DFT results

According to r²SCAN, rock-salt BN has a mean atomic volume of 5.3 Å3/atom. As measured, BN (F-43m) has a volume of 5.91 Å³/atom (diffraction).